DFT results

compound  space group  system  functional  remark  result  experiment
ZrSSe on WSSe  -  -  r²SCAN+rVV10 with HSE06 band edges  this method failed a lab check: barrier for holes  hole barrier from the lower sheet into the upper 1.047 eV  -
monoclinic CsRbMgPb  P2₁/m  -  r²SCAN  -  energy above hull 1 meV/atom; cohesive energy 1.73 eV/atom; density 4.01 g/cm³; formation energy with spin-orbit coupling -0.254 eV/atom  -
monoclinic Li₄BeO₃  Cc  -  r²SCAN  -  mean Bader basin volume (Li) 3.0 Å³; mean Bader basin volume (Be) 1.6 Å³; mean Bader basin volume (O) 18.3 Å³  -
rock-salt ytterbium monoarsenide  -  -  optB88-vdW  -  bulk modulus 62 GPa  bulk modulus = 85 GPa (295 K, synchrotron powder X-ray diffraction under pressure)
triclinic InPO₄·H₂O  P1̄  n-type carriers  r²SCAN with spin–orbit coupling  -  Seebeck coefficient at 600 K (doping 1e+18 per cm³) -485 μV/K; Seebeck coefficient at 600 K (doping 1e+19 per cm³) -290 μV/K; Seebeck coefficient at 600 K (doping 1e+20 per cm³) -118 μV/K  -
tetragonal HfRhPt₂  P4/mmm  -  r²SCAN  -  field gradient's asymmetry (Hf) 0.00; field gradient Vzz (Rh) -3.49 ×10²¹ V/m²; field gradient's asymmetry (Rh) 0.00  -
NiInSb2  I-42d  (211) surface, no spin  r²SCAN+rVV10  perhaps lowered by a distortion  surface energy 0.44 J/m2  -
YbNi4P2  P42/mnm  -  r²SCAN  -  volume 12.5 Å³/atom  volume = 12.75 Å³/atom (diffraction)
tetragonal Sr₂Pt₃AgIn₄  P4̄m2  -  r²SCAN  -  resistivity times mean free path along worst axis 27.5 ×10⁻¹⁶ Ω m²  -
Ca3Mg2Fe(CO3)6  P-1  at 300 K  r²SCAN+U  -  lattice thermal conductivity 4.5 W/(m K); isotopically pure lattice thermal conductivity 4.5 W/(m K); lattice thermal conductivity in 100 nm grains 3.6 W/(m K); lattice thermal diffusivity 1.9 mm²/s; isochoric heat capacity 2.40 MJ/(m³ K); heat capacity weighted anharmonic linewidth percent of frequency 2.1  -
CeCo4B4-type YRh₄B₄  -  -  r²SCAN  -  percent change of axes for 1 percent of volume (a) 0.33; percent change of axes for 1 percent of volume (c) 0.34  -
monoclinic Y₂NICl₂  C2/m  -  r²SCAN+rVV10  -  electron mass within layers 1.6 m_e; electron density of states mass 4.7 m_e; effective density of conduction states at 300 K 2.6e+20 per cm³; distance to the next conduction band 1.15 eV; hole mass 3.2 m_e; hole mass within layers 2.2 m_e  -